First-principles data

full-Heusler Co₂FeGe by DFT (PBEsol) → site-resolved spin magnetic moment of Co 1.33 μB, site-resolved spin magnetic moment of Fe 2.75 μB; vs experiment: ordered moment 2.56 μB (for Fe, 5 K, powder neutron diffraction)
inverse spinel CoGa₂O₄ in Imma by PBE+U → site-resolved spin magnetic moment of Co 2.55 μB
double perovskite Ba₂CoO₆W by RPBE → site-resolved spin magnetic moment of Co 2.54 μB; vs experiment: ordered moment 2 μB (for Co, at 2 K, by neutron diffraction, on a powder)